{"formula": "zinc-blende MgSe", "case": "Hᵢ defect", "xc": "r2SCAN+rVV10 with HSE06 band edges", "zero phonon line (electron capture at charge 0) [eV]": 2.10, "mean phonon energy (electron capture at charge 0) [meV]": 25, "classical barrier to nonradiative capture (electron capture at charge 0) [eV]": 0.26}
{"formula": "tetragonal CHN", "case": "under 3 GPa pressure", "xc": "DD-RSH-CAM", "calculated smallest direct gap [eV]": 10.48}
{"formula": "CoNiZn₂", "sg": "Cmmm, no. 65", "xc": "DFT-r2SCAN", "calculated band gap [eV]": 0.00}
{"formula": "1T-HfSe₂", "case": "Sc_{Hf} defect, under the most favorable growth conditions for the defect", "xc": "r2SCAN+rVV10 with HSE06 band edges", "formation energy with Fermi level at valence band top (charge 0) [eV]": 0.54, "formation energy with Fermi level at valence band top (charge -1) [eV]": 0.55}
{"formula": "TbAl3(BO3)4", "sg": "R32", "xc": "DFT-r2SCAN", "shear modulus [GPa]": 90.5, "Young's modulus [GPa]": 237, "Poisson ratio": 0.31, "density [g/cm³]": 4.38, "hydrostatic bulk modulus [GPa]": 197, "universal anisotropy index": 0.80}
{"formula": "Sr₃Au₉In₂", "sg": "Immm, no. 71", "xc": "DFT-r2SCAN", "reflectance (450 nm) [%]": 60, "reflectance (550 nm) [%]": 67, "reflectance (633 nm) [%]": 70, "reflectance (650 nm) [%]": 70}
{"formula": "EuCoO₃ perovskite", "xc": "r2SCAN+U", "energy above hull [meV/atom]": 5, "density [g/cm³]": 8.11}
{"formula": "TiNbC₂", "sg": "P4/mmm, no. 123", "xc": "DFT-r2SCAN", "highest phonon energy [meV]": 94}
{"formula": "rock-salt CuCl", "measured": "CuCl (F-43m): electron mass = 0.43 m_e (experimental value from a literature table)", "xc": "DFT-r2SCAN", "mean electron effective mass [electron masses]": 0.28}
{"formula": "Rh₃PdGa₂", "sg": "P2/m, no. 10", "xc": "DFT-PBEsol", "lowest optical phonon at the zone centre (negative if imaginary) [cm⁻¹]": 66.97}
{"formula": "CaRuIrB₂", "sg": "I-4m2, no. 119", "xc": "DFT-r2SCAN", "formation energy [eV per atom]": -0.56}
{"formula": "Ni5O8", "sg": "C2/m", "xc": "r2SCAN+U", "remark": "without LO-TO splitting", "highest zone-center phonon frequency [cm⁻¹]": 693}
{"formula": "RuSi(100) covered by TiO₂(100) [P4₂/mnm]", "xc": "r2SCAN+rVV10", "work of separation [J/m²]": 0.801, "shortest distance across [Å]": 1.73, "interface dipole [eV]": 0.951}
{"formula": "C₃H₃O₃N₂Br", "sg": "P2₁/m, no. 11", "xc": "r2SCAN+rVV10", "electron density of states mass [m_e]": 5.6, "effective density of conduction states at 300 K [per cm³]": 3.3e+20, "distance to the next conduction band [eV]": 0.07, "hole mass [m_e]": 3.0, "hole density of states mass [m_e]": 4.3, "effective density of valence states at 300 K [per cm³]": 2.2e+20}
{"formula": "Ca₂Fe₇O₁₁", "sg": "C2/m, no. 12", "xc": "DFT-r2SCAN", "energy above hull [meV/atom]": 30, "cohesive energy [eV/atom]": 5.32, "density [g/cm³]": 5.13}
{"formula": "MgSiO₃ ilmenite", "case": "positive charge carriers (holes)", "xc": "r2SCAN + SOC", "highest power factor over relaxation time (300 K) [×10¹⁰ W/(m K² s)]": 29, "highest power factor over relaxation time (600 K) [×10¹⁰ W/(m K² s)]": 41, "highest power factor over relaxation time (900 K) [×10¹⁰ W/(m K² s)]": 43}
{"formula": "BaNiSe₂", "sg": "P4/nmm, no. 129", "xc": "DFT-r2SCAN", "largest spin moment within a sphere [μB]": 0.95}
{"formula": "La3HfBi5", "sg": "P63/mcm", "xc": "r2SCAN+rVV10", "interband ε2 (0.5 eV)": 27, "interband ε2 (0.75 eV)": 27, "interband ε2 (1 eV)": 19, "interband ε2 (1.25 eV)": 16, "interband ε2 (1.5 eV)": 20, "interband ε2 (2 eV)": 21}
{"formula": "BaIn₂P₂", "sg": "P6₃/mmc, no. 194", "xc": "r2SCAN+rVV10", "calculated least direct gap slope with log volume [eV]": -5.36, "hydrostatic bulk modulus [GPa]": 55.5}
{"formula": "TiFe₄Ir", "sg": "F-43m, no. 216", "xc": "DFT-r2SCAN", "sizes of spin moments (with spin-orbit coupling, Ti) [μB]": 0.78, "sizes of spin moments (with spin-orbit coupling, Fe) [μB]": 2.71, "sizes of spin moments (with spin-orbit coupling, Ir) [μB]": 0.82, "net spin moment (with spin-orbit coupling) [μB per formula unit]": 10.26}
{"formula": "1L-PtSe₂ in contact with Pt(111)", "xc": "r2SCAN+rVV10 with HSE06 band edges", "remark": "this method failed a lab check: a barrier's change between two contacts, against spectra", "electron barrier [eV]": 1.18, "hole barrier [eV]": 0.563}
{"formula": "AlSb", "sg": "Pbam", "case": "(010) surface", "measured": "AlSb (phase not stated): surface ionisation energy = 5.22 eV (photothreshold)", "xc": "r2SCAN+rVV10", "surface ionization energy [eV]": 5.14}
{"formula": "Cu₂SnO₅", "sg": "Cmcm, no. 63", "xc": "r2SCAN+rVV10", "net magnetic moment [μB per atom]": 0.00}
{"formula": "Hf₄Ni₃Pt", "sg": "Pmm2, no. 25", "xc": "DFT-r2SCAN", "shear modulus [GPa]": 43.6, "Young's modulus [GPa]": 121, "Poisson ratio": 0.38, "density [g/cm³]": 13.5, "hydrostatic bulk modulus [GPa]": 168, "universal anisotropy index": 5.3}
{"formula": "α-GeS", "xc": "r2SCAN+rVV10", "mean linear thermal expansion at 300 K [ppm/K]": 11.0, "mean linear thermal expansion from 300 to 1000 K [ppm/K]": 11.2, "fully quasi harmonic thermal expansion at 300 K [ppm/K]": 11.9, "mean Gruneisen parameter at 300 K": 0.47, "thermal pressure at 300 K [MPa/K]": 0.86, "zero point swelling [% of volume]": 0.24}
{"formula": "La₂ScPt₄Al₃", "sg": "P-4m2, no. 115", "xc": "DFT-r2SCAN", "shear modulus [GPa]": 21.9, "Young's modulus [GPa]": 61.8, "Poisson ratio": 0.41, "density [g/cm³]": 9.70, "hydrostatic bulk modulus [GPa]": 113, "universal anisotropy index": 1.1}
{"formula": "monoclinic MnSb₂S₄", "sg": "C2/m, no. 12", "measured": "MnSb2S4 (Pnma): volume = 22.45 Å³/atom (diffraction)", "xc": "r2SCAN+rVV10", "volume [Å³ per atom]": 23.5}
{"formula": "C7H7BrN2O", "sg": "P-1", "xc": "rVV10", "bulk modulus [GPa]": 15}
{"formula": "La₂ScAlS₆", "sg": "P2₁/c, no. 14", "xc": "DFT-r2SCAN", "mean phonon frequency (La) [cm-1]": 102, "mean phonon frequency (Sc) [cm-1]": 214, "mean phonon frequency (Al) [cm-1]": 252, "mean phonon frequency (S) [cm-1]": 229}
{"formula": "Cs₂AgHgCl₆", "sg": "I4/mmm, no. 139", "xc": "r2SCAN+rVV10 shifted to the HSE06 gap", "refractive index at 589 nm (across c)": 2.17, "refractive index at 589 nm (along c)": 2.40}
{"formula": "ZnPdPt₂O₆", "sg": "Cmmm, no. 65", "xc": "r2SCAN + SOC", "valence spin splitting [meV]": 0.00, "valence spin splitting coefficient α [eV Å]": 0.00, "conduction spin splitting [meV]": 0.00, "conduction spin splitting coefficient α [eV Å]": 0.00}
{"formula": "BaPbCu₂F₈", "sg": "I422, no. 97", "xc": "DFT-HSE06", "calculated least direct gap [eV]": 4.86, "calculated band gap with spin-orbit coupling [eV]": 4.77}